Calculated properties

Crystal, Space group, Case, Theory, Mean atomic volume [Å³ per atom], measured
cubic TaW7, "Im-3m, no. 229", -, PET-OMAD-S (machine-learned potential), 15.9, -
antifluorite Rb2Se, Fm-3m, -1.2% biaxial strain in the (001) plane, PET-MAD-S 1.6 (machine-learned potential), 42.5, unstrained Rb2Se (Fm-3m): volume 42.97 Å³/atom (diffraction)
tetragonal Ba2HgSe2, "P4/nmm, no. 129", -, HSEsol, 33.2, -
Pt2BiSb, P-6m2, -, r2SCAN, 22.0, -
hexagonal ScRuSi, -, -, r²SCAN+rVV10, 15.2, -
tetragonal GaAlP2, "P-4m2, no. 115", -, PET-OMAD-S (machine-learned potential), 20.3, -
monoclinic SbCl3F6, "P2_1/c, no. 14", -, r²SCAN+D4, 18.7, "SbCl3F6 (Cmce): volume 18.11 Å³/atom (130 K, diffraction)"
BaV2(P2O7)2, P-1, -, r²SCAN+U, 13.6, BaV2(P2O7)2 (C2/c): volume 12.52 Å³/atom (diffraction)
orthorhombic SrTa2S4, "Imm2, no. 44", -, r2SCAN, 20.9, -
InAlO3, R3m, -0.5% biaxial strain in the (0001) plane, PBEsol, 10.8, -
trigonal K3Zn2GeAs3, "P3m1, no. 156", -, r2SCAN, 26.8, -
trigonal MgCd2ZnO4, "P3m1, no. 156", -, SevenNet-0+D3(BJ) (machine-learned potential), 14.2, -
cubic ScMoTcOs, "F-43m, no. 216", -, r2SCAN, 15.5, -
CrB-type calcium monosilicide, -, -, LDA, 22.2, volume 24.22 Å³/atom (diffraction)
cubic YTi3N4, "Pm-3m, no. 221", -, WC, 10.7, -
orthorhombic VNi2, "Cmcm, no. 63", -, r2SCAN, 11.2, VNi2 (Immm): volume 11.57 Å³/atom (diffraction)
orthorhombic CsYCdSe3, "Cmcm, no. 63", -, r²SCAN+rVV10, 31.1, "volume 30.91 Å³/atom (153 K, diffraction)"
Nd2W2O7(TeO3)2, P-1, -, r2SCAN, 14.0, "volume 13.75 Å³/atom (293 K, diffraction)"
β-cristobalite silicon dioxide, "I-42d, no. 122", +2% uniaxial deformation along [001], Vashishta (force field), 14.6, unstrained SiO2 (P3221): volume 12.56 Å³/atom (diffraction)
wurtzite gallium(III) nitride, -, "biaxial ε_∥ = -2.25%, (0001) plane", GFN1-xTB (tight binding), 12.5, unstrained GaN (P63mc): volume 11.52 Å³/atom (diffraction)
tetragonal Na4HgIn2Ga, "P-4m2, no. 115", -, r2SCAN, 23.0, -
KH4Cl5, P4/nbm, -, r²SCAN+rVV10, 23.3, -
orthorhombic titanyl hydroxide (TiO(OH)2), "Ima2, no. 46", -, r²SCAN+D4, 8.6, -
monoclinic Y3Sc2Ga3N8, "Cm, no. 8", -, PET-OMat-S (machine-learned potential), 13.0, -
orthorhombic ZrPtSi, "Pnma, no. 62", -, PET-OMAD-S (machine-learned potential), 16.0, "volume 16.17 Å³/atom (295 K, diffraction)"
cubic iridium ditelluride (IrTe2), "Pa-3, no. 205", -, r2SCAN, 22.9, "IrTe2 (C2): volume 23.77 Å³/atom (100 K, diffraction)"
Cs2NaFeF6, Fm-3m, -, r2SCAN, 16.6, volume 16.68 Å³/atom (diffraction)
orthorhombic LiThCuP2, "Pnma, no. 62", -, LDA, 16.6, -
orthorhombic Ca3Ag, "Pnma, no. 62", -, PBE, 34.4, -
rock-salt strontium sulphide, "Fm-3m, no. 225", -, PET-OMAD-S (machine-learned potential), 26.6, volume 27.27 Å³/atom (diffraction)
monoclinic tantalum diarsenide (TaAs2), "C2/m, no. 12", -, PBEsol, 17.7, -
cubic lithium chromate(V) (Li3CrO4), "P-43m, no. 215", -, r²SCAN+U, 16.1, -